Computed values

Within r2SCAN, LaPt₃In₂ in Pnma is found to have an energy of formation of -0.90 eV per atom.
YPtCu₄ in F4̄3m was studied in r2SCAN, where its unscreened plasma energy of free electrons equals 4.51 eV, its lowest plasmon equals 13.55 eV, its plasmonic quality −ε1/ε2 at 633 nm equals 0.17, its sunlight absorbed by an opaque piece equals 39 %, its daylight through a 10 nm film equals 33 % and its mean interband ε2 from 800 to 2500 nm equals 41.
La₅Ag in Cm was studied in r2SCAN, where its net moment equals 0.01 μB per atom.
Within PBEsol, Li₂ThSnSe₄ in P2/m ((001) in-plane biaxial strain of -2%) is found to have a volume of 23.3 Å³ per atom.
hexagonal BaI₂ was studied in r²SCAN shifted to the HSE06 gap with spin–orbit coupling, where its onset of direct absorption at 1 per μm equals 4.43 eV, its calculated onset above band gap equals 0.90 eV, its onset of direct absorption at 10 per μm equals 4.96 eV, its direct absorption at 589 nm equals 0.00 per μm and its efficiency of an ideal solar cell 0.5 μm thick by direct absorption equals 0.2 %.
Within r2SCAN, the (010) face of Y₅Mg₁₃Cu₅ in Cmcm (terminated by 2 Mg over 2 Mg and 2 Mg) is found to have a surface energy of 0.92 J/m².
Interstitial O in NaGaO2 in Pna21 was studied in r²SCAN with HSE06 band edges, where its transition level above valence band (+1/0) equals 1.01 eV, its transition level below conduction band (+1/0) equals 3.64 eV, its transition level above valence band (0/-1) equals 3.32 eV, its transition level below conduction band (0/-1) equals 1.34 eV, its transition level above valence band (-1/-2) equals 3.58 eV and its transition level below conduction band (-1/-2) equals 1.08 eV.
Ba₂YAgO₄ in P4/mmm was studied in PBEsol, where its energy of formation equals -2.49 eV per atom.
Within r2SCAN, NbCo4Rh in F-43m (remark: metallic, and in good metals electrons carry most of the heat) is found to have a bulk over shear modulus of 2.74, a longitudinal sound speed of 5.88 km/s, a transverse sound speed of 2.91 km/s, a mean sound speed of 3.27 km/s, a Debye temperature of 420 K and a minimum lattice thermal conductivity of 1.2 W/(m K).
Within r2SCAN, La2C2O in C2/c is found to have an elastic constant (C44) of 28.7 GPa, an elastic constant (C55) of 36.7 GPa, an elastic constant (C66) of 33.6 GPa, an elastic constant (C15) of 11.9 GPa, an elastic constant (C25) of 14.2 GPa and an elastic constant (C35) of 2.3 GPa.
Within r²SCAN+U, V(PO₄)F in P1̄ is found to have a Curie temperature of 2.9 K, a mean field temperature of 5.7 K, a Curie Weiss temperature of 4.3 K, a magnon bandwidth of 6.3 meV, a spin wave stiffness of 5.6 meV Å² and an exchange stiffness of 0.03 pJ/m.
Ir vacancy in IrAs3 in Im-3 (in the growth that favours it most) was studied in r²SCAN with HSE06 band edges (remark: further charges may be stable), where its formation energy with Fermi level in mid gap equals 1.75 eV.
Within r2SCAN, Gd3CuGeS7 in P63 is found to have an electron density of states mass of 2.1 m_e, an effective density of conduction states at 300 K of 7.7e+19 per cm³, a distance to the next conduction band of its spin of 0.07 eV, a distance to the conduction bottom of the other spin of 0.01 eV, a hole mass of 1.4 m_e and a hole density of states mass of 1.7 m_e.
Within r²SCAN with spin–orbit coupling, Cs₂AgHCl₆ in P4₂/mnm is found to have a valence spin splitting of 0.00 meV, a valence spin splitting coefficient α of 0.00 eV Å, a conduction spin splitting of 0.00 meV and a conduction spin splitting coefficient α of 0.00 eV Å.
Within r²SCAN with HSE06 band edges, silicon substituting for gallium (SiGa) in CuGa₂AsSe₂ in I4̄m2 (at the chemical potential limit most favorable to the defect) is found to have a formation energy with Fermi level in mid gap of 0.51 eV.
La₂O₃ in R3̄c was studied in r2SCAN, where its hole mass (in the ab plane) equals 1.4 m_e and its hole mass (along c) equals 2.9 m_e.
Within r2SCAN, nickel in iridium at 850 K is found to have a free energy of segregation to grain boundaries of -0.227 eV, a segregation energy at the deepest site of -0.307 eV and a volume added per dissolved atom of -2.894 Å³.
Within r2SCAN, YCo2B2 in I4/mmm is found to have a root-mean-square Fermi velocity of 5.34 10⁵ m/s, a plasma frequency along a of 3.90 eV, a plasma frequency along b of 3.90 eV and a plasma frequency along c of 5.07 eV.
Within r2SCAN, TiMnSn in P63/mmc is found to have a volume of 17.6 Å³ per atom.
LiCaSb in Pnma was studied in r2SCAN, where its energy above hull equals 0.0 meV/atom, its cohesive energy equals 3.18 eV/atom, its density equals 3.80 g/cm³ and its formation energy with spin-orbit coupling equals -1.112 eV/atom.
Within r²SCAN with HSE06 band edges, Ce on Ca's site in rock-salt CaO in Fm-3m (in the growth that favours it most) (remark: further charges may be stable) is found to have a formation energy with Fermi level in mid gap of -1.28 eV.
TmRu₂ in P6₃/mmc was studied in r2SCAN, where its colour CIELAB (L*) equals 84, its colour CIELAB (a*) equals 0.00, its colour CIELAB (b*) equals 3 and its colour CIELAB (C*) equals 3.
Li₃PmHo₂S₆ in C2/m was studied in r2SCAN (remark: 4f levels left out), where its energy above hull equals 4 meV/atom and its density equals 4.60 g/cm³.
Within r2SCAN, BaCaFeN₂ in C2/m (at T = 300 K) is found to have a frequency below which heat is carried in 100 nm grains (50%) of 58 cm-1 and a frequency below which heat is carried in 100 nm grains (90%) of 134 cm-1.
Within r2SCAN, Ba₄MgSb₃O₁₂ in Im3̄m is found to have a shear modulus of 88.1 GPa, a Young's modulus of 217 GPa, a Poisson ratio of 0.23, a density of 6.65 g/cm³, a hydrostatic bulk modulus of 136 GPa and a universal anisotropy index of 0.05.
Tin substituting for antimony (SnSb) in CaPt₅Sb in P1̄ (substituted fraction x = 1/6) was studied in OFR2 (remark: doubtful: it includes the strain energy of another functional's geometry), where its substitution energy equals -0.08 eV.
Experimentally, BaMn2Sb2 (I4/mmm) has a = 4.397, c = 14.33 Å (tetragonal ThCr2Si2-type, single crystal, 300 K, single-crystal XRD). Within rev-vdW-DF2, BaMn₂Sb₂ in I4/mmm is found to have a lattice constant a of 4.336 Å and a lattice constant c of 13.994 Å.
Within r²SCAN+rVV10, amorphous Si77Zr15B8 oxynitride with 55% N (remark: a learned potential made the glass) is found to have a longitudinal speed of sound of 7.49 km/s and a transverse speed of sound of 4.18 km/s.
Within r2SCAN, Ac₂HfO₅ in Pnma is found to have an energy of formation of -3.71 eV per atom.
Within r²SCAN+rVV10, ZrTaS4 in C2/m is found to have an absorption of a small sphere in water (400 to 700 nm) of 16 μm²/μm³ and an absorption of a small sphere in water (700 to 1350 nm) of 8.6 μm²/μm³.
Within r²SCAN+U and HSE06, AgCrF4 in P21/c is found to have a strongest infrared line of 558 cm-1, a strongest infrared line's intensity of 567 km/mol, a total infrared intensity of 1812 km/mol and a highest polar longitudinal frequency of 672 cm-1.
Within r²SCAN+rVV10, Cu₂Pt(NH₃)₂(CN)₆ in P3̄m1 is found to have a highest phonon frequency of 3561 cm-1.